Computed values

formula & symmetry & system & theory & remark & result & experiment \\
\hline
cubic LiNiH3 & Pm-3m & - & LDA & - & N(E) within ~0.4 eV of EF 0.152 states/eV per atom & - \\
monoclinic GaAlAs2 & P21/m & - & r²SCAN & - & ⟨dNN⟩ (As site, 4-fold coordination) 2.469 angstrom & - \\
monoclinic Cu2CdSiS4 & Pc & - & r2SCAN+rVV10 & - & enthalpy of formation -0.68 eV per atom & - \\
monoclinic KFeNbSe3 & P21/m & - & r²SCAN & - & dNN(Fe–Se) 2.41 angstrom; dNN(Nb–Se) 2.59 angstrom; dNN(K–Se) 3.22 angstrom & - \\
chalcopyrite TlCuTe2 & - & - & r2SCAN+rVV10 & - & density 7.04 g/cm³; formation energy ΔEcp relative to the most competing phases 44 meV/atom; atomisation energy per atom 3.01 eV per atom; DOS at EF 0.05 per eV per atom & - \\
zinc-blende gallium(III) phosphide & F-43m & P vacancy defect paired with a H interstitial & HSE & v_P–H_i(-2) can rearrange into a lower defect; v_P–H_i can rearrange into a lower defect; shallow levels aren't counted & lowest charge at which the defect is stable -2 e & - \\
cubic LuPd(110)/rhombohedral KPrTe2(10-14) interface & - & - & r2SCAN+rVV10 & this method failed a lab check: work of separation & ideal work of separation (W_sep) 1.22 J/m^2 & - \\
α-SnS & Pnma & on the r2SCAN+rVV10 structure & GGA-PBEsol & on the structure from r²SCAN+rVV10 & ε_inf 14.7 & electronic permittivity 14 (single crystal, along c, 300 K, oscillator fit to polarised far-infrared reflectivity) \\